Calculated properties

Ti2W (I4/mmm)
functional: PET-OMAD-S (machine-learned potential)
remark: without LO-TO splitting
maximum zone-center phonon frequency (no LO-TO splitting): 268 cm^-1

YSi2 (P6/mmm)
functional: PBEsol+U
average volume per atom: 18.6 Å³ per atom
experimental value: volume 17.71 Å³/atom (diffraction)

Ni2CuAl (P-3m1)
functional: DFT-r2SCAN
E_form: -0.35 eV per atom
experimental value: Ni2CuAl (alloy, Pm-3m): formation enthalpy -155.6 kJ/mol (high-temperature direct reaction calorimetry)

L10 VRh
functional: MACE-MPA-0 (machine-learned potential)
average volume per atom: 13.7 Å³ per atom
experimental value: volume 13.58 Å³/atom (diffraction)

Ca2AgAl6 (C2/m)
functional: DFT-r2SCAN
plasma frequency: 4.63 eV
Fermi-surface rms average of v_F: 6.95 ×10⁵ m/s
λ × ρ_0: 17.0 ×10⁻¹⁶ Ω m²
min. plasma freq.: 4.19 eV
plasma frequency along the direction where it is highest: 5.13 eV
ρ_0λ along the best axis: 14.9 ×10⁻¹⁶ Ω m²

ZnC4O4·2H2O (C2/c), electrons
functional: HSE06+SOC
remark: The electrons are so heavy that they may hop rather than move in bands, which the calculation assumes
600 K Seebeck coefficient when doped to 1e+18 carriers per cubic centimeter: -829 μV/K
600 K Seebeck coefficient when doped to 1e+19 carriers per cubic centimeter: -631 μV/K
600 K Seebeck coefficient when doped to 1e+20 carriers per cubic centimeter: -432 μV/K
600 K Seebeck coefficient when doped to 1e+21 carriers per cubic centimeter: -232 μV/K

Ag5Al2 (C2/m)
functional: DFT-r2SCAN
CIE 1976 lightness: 86
CIELAB a* (+ red, − green): 0.00
colour coordinate b*: 3
C* (CIELAB color): 3

SrHfSi2O7 (P21/c)
functional: DFT-r2SCAN
bulk modulus B: 111 GPa

BaIr4In2Sn4 (I-42m)
functional: r²SCAN shifted to the HSE06 gap+SOC
RI at 589 nm (polarization ⊥ c): 4.75
n (E ∥ c, λ = 589 nm): 5.18

La4ZnCdAs8 (I-42m)
functional: DFT-r2SCAN
remark: doubtful: the cell and its end members may not have kept one structure
ΔH_mix relative to La2ZnAs4 (P-4m2) and La2CdAs4 (P-4m2): 9.347 meV per atom

KNa5V2O2S6 (Pna21)
functional: DFT-PBEsol
E_form: -1.37 eV per atom

TlEu2Se3 (Immm)
functional: r²SCAN+rVV10
μ_0M_s: 0.89 T
P(E_F): 86 %